## tetragonal GaV₂O₄ [I4₁/amd]
r2SCAN+U results
largest altermagnetic splitting: 0.31 eV
mean altermagnetic splitting: 0.064 eV

## Ni2In-type MnPtGa
GGA-PBE results
lattice constant a: 4.351 Å
lattice constant c: 5.528 Å
density: 11.72 g/cm³
mean distance to the nearest neighbour: 2.596 Å
lab value: a = 4.328, c = 5.576 Å (diffraction)

## fluorite-type LuH₂, under biaxial strain of +1.5% in the (001) plane
LDA (VWN)+SOC results
calculated band gap: 0.0 eV
lab value: unstrained LuH2 (cubic fluorite, Fm-3m): band gap = 0 eV (metallic, no gap)

## cubic MgNi₃H [Pm3̄m]
r2SCAN meta-GGA results
volume: 10 Å³ per atom

## VCl2 [Fd-3m]
r2SCAN+U+rVV10 results
largest atomic moment: 2.47 μB
magnetisation: 0.00 T
lead of parallel spins over the best other order: -37 meV per magnetic atom

## hexagonal LiC₃ [P6/mmm]
r2SCAN meta-GGA results
net magnetic moment: 0.0 μB per atom

## hexagonal HgSiO₂ [P6/mmm]
r2SCAN meta-GGA results
volume: 19 Å³ per atom

## orthorhombic InCl [Cmcm]
r2SCAN meta-GGA results
electronic permittivity by r2SCAN: 6.39

## antifluorite Li₂Se, under biaxial strain of +1% in the (001) plane
GW (G₀W₀@PBEsol) results
calculated band gap: 4.3 eV

## rhombohedral SeBr [R3̄]
HSE06 hybrid DFT results
calculated band gap: 1.9 eV

## orthorhombic YF₃ [Cmcm]
HSE06 hybrid DFT results
calculated least direct gap: 9.86 eV

## MgAgSb [F-43m], at 3 GPa
WC results
calculated band gap: 0.0 eV
lab value: MgAgSb (I-4c2) at ambient pressure: band gap = 0.16 eV (estimate from experiment)